First-principles data

At the a Pourbaix diagram (r²SCAN+U, with tabulated energies of ions and oxides) level, KCuO$_{2}$ (space group Cmcm) (pH: 7) shows a driving force to decompose in water at pH 7 and 1.23 V of 0.35 eV per atom, a share of its atoms other than O and H that dissolve or leave as gas at pH 7 and 1.23 V of 50 % and a volume of the solids with oxygen that it turns into at pH 7 and 1.23 V, over its own of 0.3.
According to a Pourbaix diagram (r²SCAN, with tabulated energies of ions and oxides), Al$_{2}$Cr$_{3}$O$_{12}$ (space group Pbcn) (pH: 7) has a driving force to decompose in water at pH 7 and 1.23 V of 0.10 eV per atom and a share of its atoms other than O and H that dissolve or leave as gas at pH 7 and 1.23 V of 60 %.
According to a Pourbaix diagram (r²SCAN, with tabulated energies of ions and oxides), Ba2Sc2O5 (space group Ima2) (pH: 7) has a driving force to decompose in water at pH 7 and 1.23 V of 0.50 eV per atom, a share of its atoms other than O and H that dissolve or leave as gas at pH 7 and 1.23 V of 50 % and a volume of the solids with oxygen that it turns into at pH 7 and 1.23 V, over its own of 0.4.